LiMnO6Te (P312) / DFT-r2SCAN / Fermi-level density of states 0.43 per eV per atom
gadolinium ruthenium oxide Gd4Ru6O19 (I23), (211) facet, outermost layer O (out of 3 O), subsurface O and, on the other side, outermost layer O, subsurface RuO, 2 O (out of 3 O) and O / DFT-r2SCAN / average surface energy 1.34 J/m^2 / average tensile surface stress (τ11 + τ22)/2 0.5 N/m
intermetallic Pa7Tl (Fm-3m) / DFT-r2SCAN / n(Tl 6p) per atom summed over filled states 1.6 / centre of gravity of the occupied Tl 6p states with respect to the Fermi energy -1.78 eV
cobalt indium iridium sulfide CoInIrS4 (C2/m) / r2SCAN+rVV10 / volume 19 Å³/atom
erbium cobalt silicide Er3CoSi3 (C2/m), (010) facet, outermost layer Er3CoSi3, subsurface Er3CoSi3 / DFT-r2SCAN / direction-averaged surface stress (tensile positive) 1.4 N/m
D019 Co3W, FM state / DFT-PBEsol / DOS within ~0.2 eV of EF 0.757 states/eV per atom / spin polarization near EF -3.59 % / largest single-site spin moment (m_max) 0.305 μ_B
strontium lanthanum gallium nitride SrLa2GaN (P4/mmm) / r2SCAN+rVV10 / formation enthalpy -0.9 eV per atom
baddeleyite-type HfO2, Nb_Hf defect / PBE0 / (1+/0) thermodynamic transition level above the valence band edge 4.13 eV / (0/1−) thermodynamic transition level above the valence band edge 4.90 eV
magnesium titanium nitride MgTiN2 (Pnma), 300 K / DFT-r2SCAN / ω at 50% κph accumulation (100 nm grains) 153 cm^-1 / ω at 90% κph accumulation (100 nm grains) 331 cm^-1
intermetallic NiPtGa2 (C2/m) / DFT-r2SCAN / imaginary dielectric function ε2 (interband only) at 0.5 eV 61 / imaginary dielectric function ε2 (interband only) at 0.75 eV 42 / imaginary dielectric function ε2 (interband only) at 1 eV 26 / imaginary dielectric function ε2 (interband only) at 1.25 eV 20 / imaginary dielectric function ε2 (interband only) at 1.5 eV 19 / imaginary dielectric function ε2 (interband only) at 2 eV 17
intermetallic Mo2RhPt (Cmmm), under +6.75% shear between [100] and [010] / DFT (LDA) / theoretical band gap Eg 0.0 eV
LaS on ZnO(0001) / DFT-r2SCAN / interface energy -1.56 J/m^2
chalcopyrite BeGeP2(116) surface / r2SCAN+rVV10 / γ_surf 1.4 J/m^2
CuAl3As2Se2 (P-4m2) / r2SCAN + spin-orbit coupling (remark: The undoped crystal's own electrons and holes change the coefficient by 10 μV/K or more up to 10¹⁸ per cm³ at 900 K, and the second set's often at heavier doping and lower temperature too. Those values hang on the gap, and on giving electrons and holes the same relaxation time. r2SCAN usually makes a gap too narrow. HSE06 gives these bands a gap of 1.97 eV) / undoped electrical conductivity over relaxation time along the a axis at 900 K 0.0042 ×10¹⁸ per Ω m s / intrinsic c-axis conductivity per unit relaxation time (σc/τ) at T = 900 K 0.0014 ×10¹⁸ per Ω m s
intermetallic Pd7Cu (Fm-3m) / DFT-r2SCAN / shortest Pd–Cu bond length 2.74 Å / smallest palladium–palladium separation d_min 2.74 Å
Ca2FeO6Sb (P2_1/c) / r2SCAN+U and HSE06 / highest polar LO phonon frequency 742 cm^-1
intermetallic ZrAuAl (P6_3/mmc), under uniaxial strain of -3% in the [11-20] direction / BEEF-vdW / DOS within ~0.2 eV of EF 0.888 states/eV per atom / strain-induced change in total energy 6.827 meV atom⁻¹ / tension-positive uniaxial stress -3.573 GPa
CrNaO6Si2(22-1) surface (C2/c) / r2SCAN+U / γ_surf 1.3 J/m^2
K2HgSnSe4 (I-42m) / r2SCAN and r2SCAN+rVV10 (remark: signs depend on the cell's orientation) / electronic EO coefficient r63^el 2.58 pm/V / electronic EO coefficient r41^el 1.75 pm/V
a-Si0.62B0.28Al0.1O0.53N0.86 / r2SCAN+rVV10 (remark: a learned potential made the glass) / longitudinal sound velocity vl 8.89 km/s / S-wave velocity 5.07 km/s
NbPt2S4Se2 (C2/m), at 6 GPa / rev-vdW-DF2 / volume 18 Å³/atom
As5SbSr8 (I-4) / r2SCAN+rVV10 / modulus of elasticity in shear 20.2 GPa / E-modulus 52.0 GPa / Poisson coefficient 0.28 / mass per unit volume 4.63 g/cm^3 / bulk modulus 40.2 GPa / universal anisotropic index 0.86
Mo2N4Na8O3S (P1), under 2.5 GPa pressure / DFT-r2SCAN / theoretical band gap Eg 2.7 eV
BBaLiO3 (P2_1/c) / the RPA on the volume (on r2SCAN's orbitals) / equilibrium volume V0 within the random phase approximation (RPA) 12.52 Å³/atom [expt.: volume 12.51 Å³/atom (diffraction)]
Sr2VMoO6 (Cmme) / r2SCAN+U / separation of the two highest valence bands in the VBM spin channel 0.42 eV
Mg5S4Se (I4/mmm), holes / HSE06 + spin-orbit coupling / Seebeck coefficient α for a doping density of 1e+18/cm³ at 900 K 767 μV K⁻¹ / Seebeck coefficient α for a doping density of 1e+19/cm³ at 900 K 569 μV K⁻¹ / Seebeck coefficient α for a doping density of 1e+20/cm³ at 900 K 372 μV K⁻¹ / Seebeck coefficient α for a doping density of 1e+21/cm³ at 900 K 191 μV K⁻¹
magnesium mercury sulfide MgHg2S3 (Cm), Cm atomic arrangement / LAK (remark: doubtful: it includes the strain energy of another functional's geometry) / energy difference ΔE with respect to the Cc ordered configuration 4.486 meV atom⁻¹
niobium aluminum carbide Nb3Al2C (P4_132) / DFT-r2SCAN / average on-site harmonic force constant for niobium 234 N/m / average on-site harmonic force constant for aluminum 141 N/m / average on-site harmonic force constant for carbon 237 N/m
intermetallic TaPtAl (I4mm) / DFT-r2SCAN / Fermi-level density of states 0.34 per eV per atom
intermetallic Ta5Al3 (Cmmm) / DFT-r2SCAN / imaginary dielectric function ε2 (interband only) at 3 eV 18 / imaginary dielectric function ε2 (interband only) at 5 eV 9.8
MoSe2Te4W2 (P3m1) / rVV10 / volume 25 Å³/atom
intermetallic BaCaPt2Sn2 (P-3m1) / DFT-r2SCAN / plasma energy ħω_p 4.25 eV / RMS Fermi velocity 4.94 ×10⁵ m/s / resistivity–mean free path product (ρλ) 15.6 ×10⁻¹⁶ Ω m² / minimum unscreened plasma frequency 1.65 eV / max. plasma freq. 5.07 eV / resistivity × MFP along the best axis 11.3 ×10⁻¹⁶ Ω m²